Simulation summary

[r2SCAN with HSE06 band edges] Mg2Zn3SeS4 (I-4m2), Se vacancy, in the growth that favours it most (remark: further charges may be stable): charge-state +2 formation energy (E_F at the VB maximum) = -1.02 eV, charge-state +1 formation energy (E_F at the VB maximum) = 0.74 eV, charge-state 0 formation energy (E_F at the VB maximum) = 2.45 eV, charge-state -1 formation energy (E_F at the VB maximum) = 5.81 eV, charge-state -2 formation energy (E_F at the VB maximum) = 10.30 eV
[r2SCAN-L] scheelite lutetium orthovanadate, -2.4% biaxial strain in the (110) plane: theoretical minimum direct energy gap = 2.456 eV [measured: LuVO4 (I41/amd): optical gap = 3.76 eV (at an unstated temperature, by optical absorption, on a single crystal)]
[r2SCAN] La2AuGe2 (C2/m): density of states at the Fermi level = 0.35 per eV per atom
[r2SCAN] Rh2ZrMg3 (Amm2, orthorhombic): Bader partial charge averaged over Mg sites = 1.42 e, Bader partial charge averaged over Zr sites = 1.01 e, Bader partial charge averaged over Rh sites = -2.63 e
[r2SCAN] AlCu6Sc (Pm-3, cubic): plasma frequency = 4.12 eV, root-mean-square Fermi velocity = 6.36 ×10⁵ m/s, interconnect figure of merit ρλ = 20.3 ×10⁻¹⁶ Ω m²
[LDA] Ge2STe3 (Cm): lowest optical phonon frequency at Γ (imaginary shown as negative) = 50.44 cm-1
[HISS] Cu3Ga3SeS5 (P31m, trigonal): theoretical VBM–CBM gap = 1.40 eV
[optB88-vdW] rock-salt sodium fluoride (Fm-3m, cubic): C33 = 111 GPa, C44 = 27.6 GPa, C66 = 27.6 GPa [measured: C44 = 28.22 GPa (cubic, single crystal, 300 K)]
[PBEsol+D3] SiNH6F (R3m, rhombohedral): electron effective mass m* = 0.57 m_0
[r2SCAN+U] Mn2Ti3SnP6O24 (R3, rhombohedral): theoretical minimum direct band gap = 0.78 eV, theoretical band gap including spin-orbit coupling = 0.65 eV
[HSE06] Ca2MgS3 (P-3m1): theoretical VBM–CBM gap = 3.57 eV
[r2SCAN] TaZnGa2 (I-4m2): average Bader volume of Ta = 16.2 Å3, average Bader volume of Zn = 14.0 Å3, average Bader volume of Ga = 15.8 Å3